Computed values

IrNiRu4 [Amm2]; r²SCAN; energy above the convex hull: 68 meV atom⁻¹; E_coh: 6.13 eV per atom; density of states at the Fermi level: 0.82 per eV per atom; bare electronic specific heat coefficient γ: 11.52 mJ/(mol K²); mass per unit volume: 13.74 g cm⁻³; ΔE_f with SOC: 0.025 eV per atom
Hf2WMn3 [R-3m]; r²SCAN; energy above the convex hull: 70 meV atom⁻¹; E_coh: 5.18 eV per atom; density of states at the Fermi level: 0.43 per eV per atom; bare electronic specific heat coefficient γ: 6.06 mJ/(mol K²); mass per unit volume: 12.58 g cm⁻³; ΔE_f with SOC: -0.118 eV per atom
Zr3AlN [Cmcm]; r²SCAN; energy above the convex hull: 0.0 meV atom⁻¹; E_coh: 6.19 eV per atom; density of states at the Fermi level: 0.51 per eV per atom; bare electronic specific heat coefficient γ: 6.00 mJ/(mol K²); mass per unit volume: 5.97 g cm⁻³
LaScZn2Ga2 [P-3m1]; r²SCAN; energy above the convex hull: 0.0 meV atom⁻¹; E_coh: 3.39 eV per atom; density of states at the Fermi level: 0.54 per eV per atom; bare electronic specific heat coefficient γ: 7.62 mJ/(mol K²); mass per unit volume: 6.23 g cm⁻³
La2SiZn3 [Fmmm]; r²SCAN; energy above the convex hull: 26 meV atom⁻¹; E_coh: 3.36 eV per atom; density of states at the Fermi level: 0.62 per eV per atom; bare electronic specific heat coefficient γ: 8.70 mJ/(mol K²); mass per unit volume: 6.11 g cm⁻³
Cu5MgZn4 [P4/mmm]; r²SCAN; energy above the convex hull: 33 meV atom⁻¹; E_coh: 2.81 eV per atom; density of states at the Fermi level: 0.24 per eV per atom; bare electronic specific heat coefficient γ: 5.8 mJ/(mol K²); mass per unit volume: 7.74 g cm⁻³
La12Sn3Zn [P4/mmm]; r²SCAN; energy above the convex hull: 29 meV atom⁻¹; E_coh: 4.08 eV per atom; density of states at the Fermi level: 1.29 per eV per atom; bare electronic specific heat coefficient γ: 48.8 mJ/(mol K²); mass per unit volume: 6.82 g cm⁻³; ΔE_f with SOC: -0.432 eV per atom
Sc3Ni11Si4 [P63/mmc]; r²SCAN; energy above the convex hull: 85 meV atom⁻¹; E_coh: 5.15 eV per atom; density of states at the Fermi level: 0.74 per eV per atom; bare electronic specific heat coefficient γ: 31.3 mJ/(mol K²); mass per unit volume: 6.68 g cm⁻³
Cu2Pd3Sr [P6/mmm]; r²SCAN; energy above the convex hull: 2 meV atom⁻¹; E_coh: 4.04 eV per atom; density of states at the Fermi level: 0.36 per eV per atom; bare electronic specific heat coefficient γ: 5.04 mJ/(mol K²); mass per unit volume: 8.48 g cm⁻³
La2PdRh2Si3 [Amm2]; r²SCAN; energy above the convex hull: 0.0 meV atom⁻¹; E_coh: 5.70 eV per atom; density of states at the Fermi level: 0.43 per eV per atom; bare electronic specific heat coefficient γ: 8.00 mJ/(mol K²); mass per unit volume: 7.32 g cm⁻³
AgAu2Cu [P4/mmm]; r²SCAN; energy above the convex hull: 0.0 meV atom⁻¹; E_coh: 3.47 eV per atom; density of states at the Fermi level: 0.27 per eV per atom; bare electronic specific heat coefficient γ: 2.52 mJ/(mol K²); mass per unit volume: 14.72 g cm⁻³; ΔE_f with SOC: -0.075 eV per atom
AsCr2N [Pmmn]; r²SCAN; energy above the convex hull: 188 meV atom⁻¹; E_coh: 4.10 eV per atom; density of states at the Fermi level: 0.15 per eV per atom; bare electronic specific heat coefficient γ: 1.44 mJ/(mol K²); mass per unit volume: 6.50 g cm⁻³
Bi2Co [C2/m]; r2SCAN+rVV10; energy above the convex hull: 207 meV atom⁻¹; E_coh: 3.15 eV per atom; density of states at the Fermi level: 0.56 per eV per atom; bare electronic specific heat coefficient γ: 3.96 mJ/(mol K²); mass per unit volume: 11.1 g cm⁻³; ΔE_f with SOC: 0.250 eV per atom
BiMg4Ni [Immm]; r²SCAN; energy above the convex hull: 53 meV atom⁻¹; E_coh: 2.44 eV per atom; density of states at the Fermi level: 0.41 per eV per atom; bare electronic specific heat coefficient γ: 5.82 mJ/(mol K²); mass per unit volume: 4.67 g cm⁻³; ΔE_f with SOC: -0.129 eV per atom
AlAuFe2 [P4mm]; r²SCAN; energy above the convex hull: 75 meV atom⁻¹; E_coh: 4.24 eV per atom; density of states at the Fermi level: 0.34 per eV per atom; bare electronic specific heat coefficient γ: 3.24 mJ/(mol K²); mass per unit volume: 10.13 g cm⁻³; ΔE_f with SOC: -0.163 eV per atom
ScWMn [Imma]; r²SCAN; energy above the convex hull: 115 meV atom⁻¹; E_coh: 5.03 eV per atom; density of states at the Fermi level: 0.79 per eV per atom; bare electronic specific heat coefficient γ: 5.55 mJ/(mol K²); mass per unit volume: 9.31 g cm⁻³; ΔE_f with SOC: 0.054 eV per atom
Ca3Pd8Bi [R3m]; r²SCAN; energy above the convex hull: 31 meV atom⁻¹; E_coh: 4.02 eV per atom; density of states at the Fermi level: 0.63 per eV per atom; bare electronic specific heat coefficient γ: 17.8 mJ/(mol K²); mass per unit volume: 8.67 g cm⁻³; ΔE_f with SOC: -0.565 eV per atom
BaCo2N2 [I4/mcm]; r²SCAN; energy above the convex hull: 36 meV atom⁻¹; E_coh: 4.59 eV per atom; density of states at the Fermi level: 0.21 per eV per atom; bare electronic specific heat coefficient γ: 2.45 mJ/(mol K²); mass per unit volume: 5.73 g cm⁻³
Na4Np3S8Ti [R-3m]; r²SCAN; energy above the convex hull: 30 meV atom⁻¹; E_coh: 4.67 eV per atom; density of states at the Fermi level: 0.05 per eV per atom; bare electronic specific heat coefficient γ: 2.1 mJ/(mol K²); mass per unit volume: 5.06 g cm⁻³; ΔE_f with SOC: -1.781 eV per atom
Fe2Pt3Ti [Pmmm]; r²SCAN; energy above the convex hull: 30 meV atom⁻¹; E_coh: 5.78 eV per atom; density of states at the Fermi level: 0.47 per eV per atom; bare electronic specific heat coefficient γ: 6.60 mJ/(mol K²); mass per unit volume: 14.38 g cm⁻³; ΔE_f with SOC: -0.590 eV per atom
Ba4Ni [Pm-3m]; r²SCAN; energy above the convex hull: 74 meV atom⁻¹; E_coh: 2.49 eV per atom; density of states at the Fermi level: 0.86 per eV per atom; bare electronic specific heat coefficient γ: 10.15 mJ/(mol K²); mass per unit volume: 3.98 g cm⁻³
AlHf2Mn8Nb [P3m1]; r²SCAN; energy above the convex hull: 35 meV atom⁻¹; E_coh: 4.19 eV per atom; density of states at the Fermi level: 0.73 per eV per atom; bare electronic specific heat coefficient γ: 20.6 mJ/(mol K²); mass per unit volume: 8.49 g cm⁻³; ΔE_f with SOC: -0.142 eV per atom
La5Tl3 [I4/mcm]; r²SCAN; energy above the convex hull: 0.0 meV atom⁻¹; E_coh: 3.72 eV per atom; density of states at the Fermi level: 0.72 per eV per atom; bare electronic specific heat coefficient γ: 13.60 mJ/(mol K²); mass per unit volume: 8.15 g cm⁻³; ΔE_f with SOC: -0.529 eV per atom
LaAlGe [P-6m2]; r²SCAN; energy above the convex hull: 15 meV atom⁻¹; E_coh: 4.59 eV per atom; density of states at the Fermi level: 0.20 per eV per atom; bare electronic specific heat coefficient γ: 1.44 mJ/(mol K²); mass per unit volume: 5.58 g cm⁻³ [observed: LaAlGe (I41md): Sommerfeld coefficient 0.93 mJ/(mol K²) (below 10 K, from the heat capacity, on a single crystal)]